Q: What does HSE06 give for CrF5Y in P2_1/c?
A: The computed smallest valence-to-conduction band separation at the same k-point is 4.67 eV.

Q: What does HSE06 give for BaI3K in Cmcm?
A: The computed smallest valence-to-conduction band separation at the same k-point is 4.66 eV, the computed band gap including spin-orbit coupling is 4.20 eV and the computed smallest same-k valence-to-conduction gap with SOC is 4.45 eV.

Task: estimate the HSE06+D3 result for LiOH in P4/nmm.
Answer: computed smallest valence-to-conduction band separation at the same k-point 6.29 eV

Q: What does HSE06 give for BaFe2S3 in Pm?
A: The computed smallest valence-to-conduction band separation at the same k-point is 2.15 eV.

Q: What does HSE06 give for AmNa5O6 in C2/m?
A: The computed smallest valence-to-conduction band separation at the same k-point is 3.76 eV, the computed band gap including spin-orbit coupling is 3.16 eV and the computed smallest same-k valence-to-conduction gap with SOC is 3.21 eV.

In the lab, Br6Cs4Pb (R-3c) shows an optical gap of 3.6 eV (powder, 295 K, diffuse reflectance).
Q: What does revPBE give for rhombohedral Br6Cs4Pb?
A: The computed smallest valence-to-conduction band separation at the same k-point is 4.04 eV.

Task: estimate the r²SCAN+U result for CFeLi2O7P in P-1.
Answer: computed smallest valence-to-conduction band separation at the same k-point 2.57 eV

Q: What does HSE06 give for CrKP2S2Se5 in C2?
A: The computed smallest valence-to-conduction band separation at the same k-point is 2.67 eV.

Task: estimate the HSE06 result for C31H34Co3O6P3 in P1.
Answer: computed smallest valence-to-conduction band separation at the same k-point 3.19 eV and computed band gap including spin-orbit coupling 3.18 eV

When Mg2SiO4 (Pnma) is measured, the band gap is 8.7 eV (forsterite, 300 K, normal-incidence specular reflectance) and the density is 3.222 g/cm³ (300 K).
Task: estimate the r²SCAN0 result for forsterite (Mg2SiO4) in Pnma.
Answer: computed smallest valence-to-conduction band separation at the same k-point 8.07 eV, density 3.29 g/cm³ and ΔE vs. competing phases -26 meV atom⁻¹

In the lab, O2Sn (P42/mnm) shows a band gap of 3.7 eV (rutile, 0 K) and a band gap of 3.6 eV (300 K, optical).
Task: estimate the HSE06 result for cassiterite (O2Sn).
Answer: computed smallest valence-to-conduction band separation at the same k-point 2.84 eV, computed band gap including spin-orbit coupling 2.85 eV and computed smallest same-k valence-to-conduction gap with SOC 2.85 eV

Task: estimate the GW (G0W0@r²SCAN) result for BeSiAsP in Cc.
Answer: computed smallest valence-to-conduction band separation at the same k-point 1.98 eV, renormalisation factor Z at the valence-band maximum 0.79, quasiparticle weight at the conduction band minimum 0.80, computed band gap including spin-orbit coupling 1.93 eV and computed smallest same-k valence-to-conduction gap with SOC 1.93 eV

Q: What does HSE06 give for K2O7Te3 in P-1?
A: The computed smallest valence-to-conduction band separation at the same k-point is 4.26 eV.

Task: estimate the HSE06 result for CuPS2Sc2 in R3m.
Answer: computed smallest valence-to-conduction band separation at the same k-point 1.96 eV

Q: What does r2SCAN give for LaO12Y7 in C2/c?
A: The computed smallest valence-to-conduction band separation at the same k-point is 4.64 eV.

Task: estimate the GW (G0W0@r²SCAN) result for NbSe4Tl3 in I-43m.
Answer: computed smallest valence-to-conduction band separation at the same k-point 2.91 eV, renormalisation factor Z at the valence-band maximum 0.76, quasiparticle weight at the conduction band minimum 0.74, computed band gap including spin-orbit coupling 2.59 eV and computed smallest same-k valence-to-conduction gap with SOC 2.70 eV

Task: estimate the HSE06 result for La2MgO4 in Cmce.
Answer: computed smallest valence-to-conduction band separation at the same k-point 4.85 eV, computed band gap including spin-orbit coupling 4.82 eV, density 6.34 g/cm³ and ΔE vs. competing phases 58 meV atom⁻¹

Task: estimate the HSE06 result for Br4CaEu in P2/m.
Answer: computed smallest valence-to-conduction band separation at the same k-point 3.33 eV

Task: estimate the HSE06 result for AtCl4Tl in Fddd.
Answer: computed smallest valence-to-conduction band separation at the same k-point 2.86 eV, computed band gap including spin-orbit coupling 2.78 eV and computed smallest same-k valence-to-conduction gap with SOC 3.22 eV

Q: What does HSE06 give for C12H19NO7 in P2_1?
A: The computed smallest valence-to-conduction band separation at the same k-point is 6.10 eV and the computed band gap including spin-orbit coupling is 6.10 eV.

Q: What does HSE06 give for K3PbCd2F9 in P-3m1?
A: The computed smallest valence-to-conduction band separation at the same k-point is 5.36 eV, the computed band gap including spin-orbit coupling is 4.57 eV and the computed smallest same-k valence-to-conduction gap with SOC is 5.15 eV.

Q: What does HSE06 give for AuBaLiS2 in P2/c?
A: The computed smallest valence-to-conduction band separation at the same k-point is 3.10 eV, the computed band gap including spin-orbit coupling is 2.50 eV and the computed smallest same-k valence-to-conduction gap with SOC is 2.98 eV.

Task: estimate the HSE06 result for Ca2NiWO6 in P21/c.
Answer: computed smallest valence-to-conduction band separation at the same k-point 4.36 eV and computed band gap including spin-orbit coupling 4.19 eV

Task: estimate the r²SCAN+U result for NiO7P2Sr in P2_1/c.
Answer: computed smallest valence-to-conduction band separation at the same k-point 3.85 eV